DFT results

With r2SCAN meta-GGA, we obtain for Sn-119 Moessbauer spectrometry of Ca6Ag2Sn7 (C2/m) a mean isomer shift against CaSnO3 or SnO2 of 2.05 mm/s.

With DFT (PBEsol), we obtain for HfZr2Ni4Ge4 (Immm) a density of states within about 0.4 eV of the Fermi level of 0.435 states/eV per atom, a shear modulus (Hill average) of 95.05 GPa, a Young's modulus (Hill average) of 240.9 GPa, a Poisson's ratio (Hill average) of 0.267, a longitudinal speed of sound in a polycrystal of 5.720 km/s and a transverse speed of sound in a polycrystal of 3.225 km/s.

Calculations on Hf3Pd3Al2 (P63/mcm) with r2SCAN meta-GGA yield a field gradient Vzz (Hf) of -7.92 ×10²¹ V/m², a field gradient's asymmetry (Hf) of 0.48, a quadrupole coupling size (Hf) of 646 MHz, a highest NQR line (Hf) of 135 MHz, a field gradient Vzz (Pd) of 1.36 ×10²¹ V/m² and a field gradient's asymmetry (Pd) of 0.61.

Calculations on Cd3GeS3Te (Amm2) (-4.5% biaxial strain in the (001) plane) with HSE06 hybrid DFT yield a computed smallest direct gap of 2.045 eV, a hole mass (harmonic mean over directions) of 0.527 m_e, an energy relative to the unstrained cell of 18.24 meV/atom and a mean in-plane stress, positive in tension of -2.470 GPa.

Calculations on WMo3Se4S4 (P3m1) (temperature: 300 K) with r2SCAN+rVV10 yield a lattice thermal conductivity of 47 W/(m K), an isotopically pure lattice thermal conductivity of 54 W/(m K), a lattice thermal conductivity in 100 nm grains of 20 W/(m K), a lattice thermal diffusivity of 25 mm²/s, an isochoric heat capacity of 1.89 MJ/(m³ K) and a heat capacity weighted anharmonic linewidth percent of frequency of 0.22.

Calculations on Ir2FeGa (Fm-3m) with r2SCAN meta-GGA yield an absorption of a small sphere in water (400 to 700 nm) of 8.7 μm²/μm³ and an absorption of a small sphere in water (700 to 1350 nm) of 4.1 μm²/μm³.

Calculations on Ni_i migration in orthorhombic disilicon dinitride oxide (+1 charge state, unpaired electrons: 1) with HSE06 hybrid DFT (remark: this method missed its lab check) yield a migration barrier (along [0 0 1]) of 0.14 eV.

With r2SCAN+rVV10, we obtain for Mg3In6SnTe6I8 (P3m1) a magnetic moment of 0.0 μB/atom.

Calculations on TiCr2Mn3 (P4/mmm) with r2SCAN meta-GGA yield a colour CIELAB (L*) of 70, a colour CIELAB (a*) of 3, a colour CIELAB (b*) of 0.00 and a colour CIELAB (C*) of 3.

With mBEEF, we obtain for Mo4ReS9Te (Cm) a magnetic moment of 0.0 μB/atom.

With r2SCAN+U, we obtain for BaSr2Cu3O6 (P6/mmm) a formation energy of -1.7 eV/atom.

Calculations on Cu8Sn (I4/mmm) with HSE06 hybrid DFT yield a density of states within about 0.2 eV of the Fermi level of 0.218 states/eV per atom.

With r2SCAN meta-GGA, we obtain for the (10-11) facet of Ca2MgO3 (P-3m1) (top layer a half-occupied layer of Ca, then O and Ca and, on the other side, top layer a half-occupied layer of Ca, then O and Mg) a mean surface energy of 1.20 J/m², a filled surface states above valence top of 0.15 eV, an empty surface states below conduction bottom of 1.69 eV and a mean tensile surface stress averaged over directions of 1.5 N/m.

With r2SCAN meta-GGA, we obtain for ThTc4Ge2 (Cmmm) an electrons per atom (filled shells, Ge 4s) of 1.3, a band centre from the Fermi level (filled shells, Ge 4s) of -9.30 eV, an electrons per atom (filled shells, Ge 4p) of 2.9 and a band centre from the Fermi level (filled shells, Ge 4p) of -3.40 eV.

Calculations on CaMg2Pd3 (P4/mmm) with r2SCAN meta-GGA yield a field gradient Vzz (Ca) of -2.42 ×10²¹ V/m², a field gradient's asymmetry (Ca) of 0.00, a quadrupole coupling size (Ca) of 2.39 MHz, a highest NQR line (Ca) of 0.512 MHz, a field gradient Vzz (Mg) of -0.05 ×10²¹ V/m² and a field gradient's asymmetry (Mg) of 0.00.

With r2SCAN meta-GGA, we obtain for La2Pd5 (Cccm) a reflectance (450 nm) of 48 %, a reflectance (550 nm) of 43 %, a reflectance (633 nm) of 44 % and a reflectance (650 nm) of 44 %.

Calculations on SrCuSn2Si (I4mm) (in the unit cell of SrPtSn2Si) with DFT (PBEsol) yield a computed band gap of 0.0 eV.

With r2SCAN meta-GGA, we obtain for Na2LiVS4 (Pmn21) a distance to the next valence band of 0.15 eV.

As measured, Al0.8In0.2N (alloy, P63mc) has a band gap of 4.24 eV (film, along c, 300 K, spectroscopic ellipsometry). Calculations on InAl4N5 (R-3m) with HSE06 hybrid DFT yield a computed band gap of 4.3 eV.

With r2SCAN+rVV10, we obtain for C11H8BrN3O3 (P21) an energy above hull of 414 meV/atom, a cohesive energy of 4.99 eV/atom and a density of 1.85 g/cm³.

Calculations on BaLa2F8 (C2/m) with r2SCAN meta-GGA yield an energy above hull of 39 meV/atom, a cohesive energy of 5.93 eV/atom and a density of 5.35 g/cm³.

With r2SCAN shifted to the HSE06 gap, we obtain for BaReO4Cl (Pmn21) an onset of direct absorption at 1 per μm of 4.96 eV, a computed onset above band gap of 0.19 eV, an onset of direct absorption at 10 per μm of 5.28 eV, a direct absorption at 589 nm of 0.00 per μm and an efficiency of an ideal solar cell 0.5 μm thick by direct absorption of 0.0 %.

Calculations on HfSn2F8 (C2/m) with r2SCAN+rVV10 yield an energy above hull of 45 meV/atom, a cohesive energy of 5.05 eV/atom, a density of 5.15 g/cm³ and a formation energy with spin-orbit coupling of -3.154 eV/atom.

Calculations on Sn3Ge2Si3 (P3m1) (under an applied pressure of 1.5 GPa) with DFT (PBEsol) (remark: without LO-TO splitting) yield a highest zone-center phonon of 373 cm-1.

Calculations on the (100) surface of CsO2Cl (Cmcm) (12.9 Å film) with HSE06 hybrid DFT yield a surface electron affinity of 1.6 eV.

With r2SCAN meta-GGA, we obtain for Y4PdZn (F-43m) a states at the Fermi level per eV per atom of its element (Y 4d) of 0.89, a states at the Fermi level per eV per atom of its element (Pd 4d) of 0.11 and a states at the Fermi level per eV per atom of its element (Zn 3d) of 0.011.

Calculations on Cu3Ge (copper germanide) (Pm-3m) with r2SCAN meta-GGA yield a permittivity at 633 nm (ε1) of -18 and a permittivity at 633 nm (ε2) of 5.0.

Calculations on Y6NpO12 (R-3) with r2SCAN+U yield a sizes of spin moments (with spin-orbit coupling, Np) of 0.97 μB and a net spin moment (with spin-orbit coupling) of 0.94 μB per formula unit.

Calculations on the (110) surface of AuIn8 (I4/mmm) (13.9 Å film) with PET-MAD-S 1.6 (machine-learned potential) yield a surface energy of 0.3 J/m2.

Calculations on Cr2TiV2O10 (Pm) with r2SCAN+U yield a magnetic moment of 0.0 μB/atom.

Calculations on Hf6CoGa2 (P-62m) with r2SCAN meta-GGA (remark: the magnetic order is undecided) yield a largest atomic moment of 0.08 μB, a magnetisation of 0.02 T and a size of the spin polarisation at Fermi level of 13 %.

Calculations on Gd4GeO8 (Pnma) with r2SCAN meta-GGA yield a mean phonon frequency (Gd) of 141 cm-1, a mean phonon frequency (Ge) of 296 cm-1 and a mean phonon frequency (O) of 416 cm-1.